Simulation summary

dolomite-type CaB2SnO6 by PET-OMAD-S (machine-learned potential) -> elastic stiffness c44 51.59 GPa, ν_VRH 0.287, longitudinal acoustic velocity (polycrystalline average) 6.947 km s⁻¹, vt (polycrystal) 3.795 km s⁻¹, Debye temperature from elastic constants 566.7 K
Ba (Im-3m) by DFT (PBEsol) -> elastic stiffness c44 11.28 GPa, ν_VRH 0.213, longitudinal acoustic velocity (polycrystalline average) 2.120 km s⁻¹, vt (polycrystal) 1.280 km s⁻¹, Debye temperature from elastic constants 108.8 K [observed: C44 9.5 GPa (300 K, inelastic neutron scattering), Poisson's ratio 0.276 (bcc (A2)), longitudinal speed of sound 2080 m/s (295 K), transverse speed of sound 1160 m/s (W type (bcc)), Debye temperature 110 K (bcc)]
hcp scandium (P63/mmc), under an applied pressure of 6 GPa by PET-OMAD-S (machine-learned potential) -> elastic stiffness c44 29.99 GPa, ν_VRH 0.297, longitudinal acoustic velocity (polycrystalline average) 5.515 km s⁻¹, vt (polycrystal) 2.961 km s⁻¹, Debye temperature from elastic constants 355.6 K [observed: Sc (P63/mmc) at ambient pressure: Poisson's ratio 0.269, longitudinal speed of sound 5.57 km/s (polycrystal, transducer transit time), transverse speed of sound 3.07 km/s, Debye temperature 360 K (low-temperature value); Sc (α, close-packed hexagonal, P63/mmc) at ambient pressure: C44 27.2 GPa (single crystal, 300 K)]
B2NP (P-4m2) by PET-MAD-S 1.6 (machine-learned potential) -> elastic stiffness c44 221.3 GPa, ν_VRH 0.180, Vickers hardness (empirical model) 28.10 GPa, longitudinal acoustic velocity (polycrystalline average) 12.31 km s⁻¹, vt (polycrystal) 7.692 km s⁻¹, Debye temperature from elastic constants 1222 K
NbIr3 (Pm-3m) by DFT (PBEsol) -> elastic stiffness c44 269.8 GPa, direction-averaged Drude plasma frequency 5.551 eV, direction-averaged ρλ 12.17 10⁻¹⁶ Ω m², ν_VRH 0.236, longitudinal acoustic velocity (polycrystalline average) 5.809 km s⁻¹, vt (polycrystal) 3.415 km s⁻¹
rock-salt niobium carbide (Fm-3m) by DFT (PBEsol) -> elastic stiffness c44 170.8 GPa, ν_VRH 0.228, longitudinal acoustic velocity (polycrystalline average) 8.755 km s⁻¹, vt (polycrystal) 5.195 km s⁻¹, Debye temperature from elastic constants 770.4 K [observed: C44 150 GPa (rock salt, single crystal), Poisson's ratio 0.21 (fcc), Debye temperature 740 K (NaCl type, from elastic constants)]
ordered Si0.5Sn0.5 (P-6m2), +0.75% (0001) biaxial strain by DFT (PBEsol) -> elastic stiffness c44 27.77 GPa, strain energy Es 1.279 meV per atom, average in-plane stress (tensile positive) 1.051 GPa, ν_VRH 0.248, longitudinal acoustic velocity (polycrystalline average) 4.841 km s⁻¹, vt (polycrystal) 2.804 km s⁻¹
wurtzite mercury telluride, fixed CdTe cell by DFT-LDA -> elastic stiffness c44 11.53 GPa, ν_VRH 0.376, longitudinal acoustic velocity (polycrystalline average) 2.913 km s⁻¹, vt (polycrystal) 1.297 km s⁻¹, Debye temperature from elastic constants 135.6 K [observed: unstrained HgTe (F-43m): Poisson's ratio 0.344 (isotropic average of measured elastic constants), longitudinal speed of sound 2.76 km/s (298 K); unstrained HgTe (zincblende, F-43m): Debye temperature 148 K (calorimetric, low-temperature limit)]
AlCu (P63/mmc) by MACE-MPA-0 (machine-learned potential) -> elastic stiffness c44 54.21 GPa, ν_VRH 0.307, longitudinal acoustic velocity (polycrystalline average) 5.857 km s⁻¹, vt (polycrystal) 3.090 km s⁻¹, Debye temperature from elastic constants 431.8 K
ordered GaP0.5Sb0.5 (P3m1) by PET-OMAD-S (machine-learned potential) -> elastic stiffness c44 25.43 GPa, ν_VRH 0.281, Vickers hardness (empirical model) 4.693 GPa, longitudinal acoustic velocity (polycrystalline average) 4.503 km s⁻¹, vt (polycrystal) 2.483 km s⁻¹, Debye temperature from elastic constants 285.4 K
Au3Pb (Pm-3m) by vdW-DF -> elastic stiffness c44 11.55 GPa, ν_VRH 0.444, longitudinal acoustic velocity (polycrystalline average) 2.440 km s⁻¹, vt (polycrystal) 0.774 km s⁻¹, Debye temperature from elastic constants 93.02 K
WIr2Al (P4/mmm) by PET-MAD-S 1.6 (machine-learned potential) -> elastic stiffness c44 169.2 GPa, ν_VRH 0.239, longitudinal acoustic velocity (polycrystalline average) 5.008 km s⁻¹, vt (polycrystal) 2.934 km s⁻¹, Debye temperature from elastic constants 399.6 K
Nb2CSi (P-6m2) by PET-OMAD-S (machine-learned potential) -> elastic stiffness c44 142.3 GPa, ν_VRH 0.281, longitudinal acoustic velocity (polycrystalline average) 6.912 km s⁻¹, vt (polycrystal) 3.812 km s⁻¹, Debye temperature from elastic constants 530.2 K
B2 CaHg by DFT-LDA -> elastic stiffness c44 34.75 GPa, ν_VRH 0.280, longitudinal acoustic velocity (polycrystalline average) 3.211 km s⁻¹, vt (polycrystal) 1.776 km s⁻¹, Debye temperature from elastic constants 202.7 K
layered LiCoO2 (R-3m), at 15 GPa by PET-OMAD-S (machine-learned potential) -> elastic stiffness c44 97.15 GPa, ν_VRH 0.259, longitudinal acoustic velocity (polycrystalline average) 8.149 km s⁻¹, vt (polycrystal) 4.647 km s⁻¹, Debye temperature from elastic constants 794.1 K [observed: LiCoO2 (R-3m): longitudinal speed of sound 6.96 km/s (roughly, at 95% of full density, by pulse-echo ultrasound, on a textured polycrystal), transverse speed of sound 4.09 km/s (roughly, at 95% of full density, by pulse-echo ultrasound, on a textured polycrystal); LiCoO2 (R-3m) at ambient pressure: Poisson's ratio 0.24 (pulse-echo ultrasound)]
HfZr2N3 (I4/mmm) by PET-OMAD-S (machine-learned potential) -> elastic stiffness c44 107.1 GPa, ν_VRH 0.262, longitudinal acoustic velocity (polycrystalline average) 6.822 km s⁻¹, vt (polycrystal) 3.877 km s⁻¹, Debye temperature from elastic constants 566.3 K
Mo3Ru2Al (P4/mmm) by PET-OMat-S (machine-learned potential) -> elastic stiffness c44 144.7 GPa, ν_VRH 0.324, longitudinal acoustic velocity (polycrystalline average) 6.024 km s⁻¹, vt (polycrystal) 3.072 km s⁻¹, Debye temperature from elastic constants 416.2 K
BaGaSiH (P3m1) by PET-OMAD-S (machine-learned potential) -> elastic stiffness c44 41.09 GPa, ν_VRH 0.206, longitudinal acoustic velocity (polycrystalline average) 4.454 km s⁻¹, vt (polycrystal) 2.709 km s⁻¹, Debye temperature from elastic constants 328.2 K
half-Heusler TiNiGe (F-43m) by DFT (PBEsol) -> elastic stiffness c44 99.92 GPa, ν_VRH 0.262, longitudinal acoustic velocity (polycrystalline average) 6.421 km s⁻¹, vt (polycrystal) 3.644 km s⁻¹, Debye temperature from elastic constants 493.9 K
fcc platinum, under an applied pressure of 2.5 GPa by DFT (PBEsol) -> elastic stiffness c44 85.00 GPa, ν_VRH 0.391, longitudinal acoustic velocity (polycrystalline average) 4.279 km s⁻¹, vt (polycrystal) 1.809 km s⁻¹, Debye temperature from elastic constants 247.4 K [observed: Pt (Fm-3m) at ambient pressure: C44 76.5 GPa (single crystal, 300 K), Poisson's ratio 0.39 (298 K), longitudinal speed of sound 4.075 km/s (298 K), transverse speed of sound 1730 m/s, or 1.73 km/s (293 K), Debye temperature 240 K (calorimetric, low-temperature limit)]
VTaC2 (P-6m2) by MACE-MPA-0 (machine-learned potential) -> elastic stiffness c44 115.3 GPa, ν_VRH 0.368
rock-salt CsF (Fm-3m), at 3 GPa by DFT (PBE) -> elastic stiffness c44 6.59 GPa, ν_VRH 0.353, longitudinal acoustic velocity (polycrystalline average) 3.204 km s⁻¹, vt (polycrystal) 1.526 km s⁻¹, Debye temperature from elastic constants 173.5 K [observed: CsF (Fm-3m) at ambient pressure: Debye temperature 245 K (from measurements near half the Debye temperature); CsF (NaCl structure, Fm-3m) at ambient pressure: C44 7.03 GPa, Poisson's ratio 0.323 (polycrystal, 298 K, Voigt-Reuss-Hill average of single-crystal constants, from single-crystal elastic constants)]
ordered CdS0.5Se0.5 (P3m1) by PET-OMAD-S (machine-learned potential) -> elastic stiffness c44 13.51 GPa, ν_VRH 0.372, longitudinal acoustic velocity (polycrystalline average) 3.777 km s⁻¹, vt (polycrystal) 1.705 km s⁻¹, Debye temperature from elastic constants 192.3 K
chernovite-(Y) (yttrium arsenate) by PET-OMAD-S (machine-learned potential) -> elastic stiffness c44 60.76 GPa, ν_VRH 0.313, longitudinal acoustic velocity (polycrystalline average) 6.605 km s⁻¹, vt (polycrystal) 3.445 km s⁻¹, Debye temperature from elastic constants 485.6 K
WGeC2 (P3m1) by PET-OMAD-S (machine-learned potential) -> elastic stiffness c44 44.76 GPa, ν_VRH 0.347, longitudinal acoustic velocity (polycrystalline average) 5.576 km s⁻¹, vt (polycrystal) 2.696 km s⁻¹, Debye temperature from elastic constants 389.6 K
CoPtNiAl3 (P4mm) by SevenNet-l3i5 (machine-learned potential) -> elastic stiffness c44 66.16 GPa, ν_VRH 0.401, longitudinal acoustic velocity (polycrystalline average) 5.229 km s⁻¹, vt (polycrystal) 2.122 km s⁻¹, Debye temperature from elastic constants 305.4 K
Ga5N2P2As (R3m) by PET-OMAD-S (machine-learned potential) -> elastic stiffness c44 45.24 GPa, ν_VRH 0.289, Vickers hardness (empirical model) 7.164 GPa
RuIrAgCu (P3m1) by PET-MAD-S 1.6 (machine-learned potential) -> elastic stiffness c44 52.46 GPa, ν_VRH 0.296, longitudinal acoustic velocity (polycrystalline average) 4.705 km s⁻¹, vt (polycrystal) 2.533 km s⁻¹, Debye temperature from elastic constants 347.3 K
IrAgCu2 (P4/mmm) by DFT (PBEsol) -> elastic stiffness c44 110.8 GPa, direction-averaged Drude plasma frequency 6.184 eV, basal-plane Drude plasma energy ħω_p 6.263 eV, Drude plasma energy ħω_p along the c axis 6.024 eV, direction-averaged ρλ 7.641 10⁻¹⁶ Ω m², ρλ figure of merit for basal-plane transport 7.572 10⁻¹⁶ Ω m²
Ge3Si (P3m1), -1.5% biaxial strain in the (0001) plane by DFT (PBEsol) -> elastic stiffness c44 41.66 GPa, strain energy Es 5.755 meV per atom, average in-plane stress (tensile positive) -2.918 GPa, ν_VRH 0.233, longitudinal acoustic velocity (polycrystalline average) 5.721 km s⁻¹, vt (polycrystal) 3.375 km s⁻¹
Heusler ScCu2In by DFT (PBEsol) -> elastic stiffness c44 79.74 GPa, ν_VRH 0.300, longitudinal acoustic velocity (polycrystalline average) 4.885 km s⁻¹, vt (polycrystal) 2.612 km s⁻¹, Debye temperature from elastic constants 346.3 K
ordered AlP0.75As0.25 (P-4m2) by PET-OMAD-S (machine-learned potential) -> elastic stiffness c44 53.28 GPa, ν_VRH 0.279, Vickers hardness (empirical model) 6.165 GPa, longitudinal acoustic velocity (polycrystalline average) 7.000 km s⁻¹, vt (polycrystal) 3.874 km s⁻¹, Debye temperature from elastic constants 465.4 K